| Formula | Symmetry | System | Theory | Result | experiment |
|---|---|---|---|---|---|
| Janus PtSSe | - | - | vdW-DF3-opt2 | crystal density 8.90 g/cm³; energy relative to competing phases 11 meV per atom; N(EF) 0.15 per eV per atom | - |
| AlGaP2 | P-4m2, #115 | - | PET-OMat-S (machine-learned potential) | bulk elastic modulus 78 GPa | - |
| NbNi3 | P6_3/mmc, #194 | - | DFT-PBEsol | net spin moment 0.00 Bohr magnetons per atom | - |
| CoPt2NiSi4 | Pm | Al substituting for Ni, 1 in 4 | DFT-r2SCAN | unit-cell edge length a 5.342 angstrom; unit cell dimension b 3.459 angstrom; unit-cell edge length c 5.867 angstrom; average distance from the impurity site to the 10 nearest atoms 2.593 angstrom; change in average atomic volume 1.843 % | - |
| KS5SiTa | P1, #1 | - | r²SCAN+rVV10 | calculated E_gap 1.45 eV | - |
| LiNa2O6Rh3 | C2/m, #12 | - | DFT-PBEsol | E_f -1.23 eV per atom | - |
| CuPt | P-6m2, #187 | - | DFT-r2SCAN | E_f -0.16 eV per atom | - |
| bismuth orthoborate | R3m, #160 | - | DFT-r2SCAN | crystal density 7.19 g/cm³; energy relative to competing phases 44 meV per atom; cohesive energy per atom 5.34 eV per atom | - |
| AgBaLaTe3 | Cmcm, #63 | - | DFT-r2SCAN | low-frequency dielectric constant 15.5 | - |
| Na2O3Pd2 | P2_1/m, #11 | - | DFT-r2SCAN | net spin moment 0.00 Bohr magnetons per atom | - |
| C3GaGd3 | Pmma, #51 | - | DFT-r2SCAN | E_f -0.47 eV per atom | - |
| AlB2-type hafnium diboride | - | - | DFT-r2SCAN | electronic DOS in a window of about ±0.2 eV centered on the Fermi energy 0.097 states/eV per atom; polycrystalline shear modulus in the Voigt-Reuss-Hill approximation 253.1 GPa; VRH-averaged elastic modulus E 571.6 GPa; elastic stiffness c11 621.2 GPa; elastic stiffness c12 65.99 GPa; elastic stiffness c13 121.9 GPa | shear modulus = 236 GPa (hexagonal, average shear modulus), Young's modulus = 500 GPa (polycrystal) |
| TlAu2I3 | C2/m | - | r²SCAN+rVV10 | net spin moment 0.00 Bohr magnetons per atom | - |
| AlAs4Ga2In | P-4m2, #115 | - | DFT (LDA) | electron band mass 0.03 mₑ | - |
| 4H-silicon carbide | P6_3mc, #186 | external pressure of 10 GPa | GW (G0W0 from PBEsol) | calculated smallest valence-to-conduction band gap at the same k-point 4.310 eV | SiC (3C, F-43m) at ambient pressure: smallest direct gap = 6.0 eV (298 K) |
| La2IrI | P63/mmc | - | DFT-PBEsol | resistivity of a square wire of width 8 nm at 300 K 66.9 μΩ-cm | - |
| Al3AsSb2 | I-4m2 | on the lattice of Al3PSb2 | r²SCAN+D3(BJ) | calculated E_gap 1.34 eV | - |
| fluorite-type AuGa2 | - | +3% (001) biaxial strain, out-of-plane dimension fixed | DFT-PBEsol | bulk resistivity at room temperature 10.9 μΩ-cm | unstrained AuGa2 (Fm-3m): resistivity = 12.9 μΩ cm (293 K, quoted from Jan and Pearson) |
| diamond (carbon) | - | +1.6% (001) biaxial strain | revPBE | harmonic mean of the directional hole effective masses 0.333 mₑ | unstrained C (diamond, Fd-3m): hole mass = 0.75 m_e (300 K, density-of-states) |
| K2SnZn | Cmcm, #63 | carriers: electrons | PBEsol, with the gap widened to HSE06's | ε∞ (scissor-corrected to the HSE06 gap) 10.1; static dielectric constant with the band gap corrected to the HSE06 value 15.6 | - |
| magnesium telluride | - | slab cut parallel to the (001) plane, ~12 Å thick, outermost Te replaced by Se | DFT-PBE | ionization potential 4.85 eV | - |
| CdSe2Zn | P-4m2, #115 | -1% axial strain in the [001] direction | DFT-PBEsol | bulk elastic modulus 59 GPa | - |
| CuF4Tl2 | Cmce, #64 | - | DFT-r2SCAN | volume per atom 16.9 Å3/atom | - |
| rock-salt scandium nitride | - | -3.6% (001) biaxial strain | DFT-r2SCAN | strain energy 49.77 meV per atom; mean biaxial stress (tension positive) -21.25 GPa | - |